Calculated properties

Q: What does r2SCAN+rVV10 give for LaPSe4 in P21/m?
A: The energy above hull is 37 meV/atom, the cohesive energy is 4.16 eV/atom and the density is 4.69 g/cm³.

Task: estimate the r2SCAN meta-GGA result for ordered Ba0.8Sr0.2F2 in I4/m.
Answer: energy above hull 8 meV/atom, cohesive energy 5.44 eV/atom and density 4.81 g/cm³

Q: What does r2SCAN+U give for fluorite-type cobalt(II) fluoride?
A: The energy above hull is 36 meV/atom and the density is 5.21 g/cm³.
In the lab, CoF2 (P42/mnm) shows a density of 4.46 g/cm³ (298 K).

Q: What does r2SCAN+rVV10 give for C8H14O12Sr2 in P2_1/c?
A: The energy above hull is 71 meV/atom, the cohesive energy is 4.86 eV/atom and the density is 2.35 g/cm³.

Task: estimate the r2SCAN+rVV10 result for C4H4N6O7 in P-1.
Answer: energy above hull 731 meV/atom, cohesive energy 4.34 eV/atom and density 1.84 g/cm³

Task: estimate the r2SCAN+U result for CoCO3 in Cmcm.
Answer: energy above hull 41 meV/atom and density 4.04 g/cm³
Measurements on CoCO3 (R-3c) find a density of 4.13 g/cm³ (given as relative density).

Q: What does r2SCAN meta-GGA give for TlHg2InF8 in P-1?
A: The energy above hull is 60 meV/atom, the cohesive energy is 3.06 eV/atom, the density is 7.38 g/cm³ and the formation energy with spin-orbit coupling is -1.998 eV/atom.

Task: estimate the r2SCAN+rVV10 result for bismuth tellurochloride (BiTeCl) in P6_3mc.
Answer: energy above hull 0.0 meV/atom, cohesive energy 2.84 eV/atom, density 6.23 g/cm³ and formation energy with spin-orbit coupling -0.641 eV/atom
As measured, BiTeCl (P63mc) has a formation enthalpy of -165 kJ/mol (at 298 K, from vapour pressures).

Q: What does r2SCAN+U give for ZnCoAl4O8 (zinc cobalt aluminum oxide) in F-43m?
A: The energy above hull is 1 meV/atom and the density is 4.51 g/cm³.

Task: estimate the r2SCAN meta-GGA result for Na2LuWO4(PO4) in Ibca.
Answer: energy above hull 21 meV/atom, cohesive energy 5.86 eV/atom, density 5.13 g/cm³ and formation energy with spin-orbit coupling -2.739 eV/atom

Task: estimate the r2SCAN+rVV10 result for NaPb2BiSe4 (sodium lead bismuth selenide) in P2/m.
Answer: energy above hull 31 meV/atom, cohesive energy 3.32 eV/atom, density 7.30 g/cm³ and formation energy with spin-orbit coupling -0.651 eV/atom

Q: What does r2SCAN+U give for SrInMoF6 (strontium indium molybdenum fluoride) in P-31c?
A: The energy above hull is 120 meV/atom and the density is 4.10 g/cm³.

Task: estimate the r2SCAN+rVV10 result for Ca2PbCl6 (calcium lead chloride) in P-31m.
Answer: energy above hull 36 meV/atom, cohesive energy 4.04 eV/atom, density 3.21 g/cm³ and formation energy with spin-orbit coupling -2.288 eV/atom

Task: estimate the r2SCAN+rVV10 result for Rb3La2NpTe6 (rubidium lanthanum neptunium telluride) in C2/m.
Answer: energy above hull 1 meV/atom, cohesive energy 4.21 eV/atom, density 5.33 g/cm³ and formation energy with spin-orbit coupling -1.601 eV/atom

Task: estimate the r2SCAN+rVV10 result for C12H12AgCuN3O7 in P-1.
Answer: energy above hull 371 meV/atom, cohesive energy 4.77 eV/atom and density 2.18 g/cm³

Task: estimate the r2SCAN+U result for NpNbO4 (neptunium niobium oxide) in C2/c.
Answer: energy above hull 0.0 meV/atom and density 8.09 g/cm³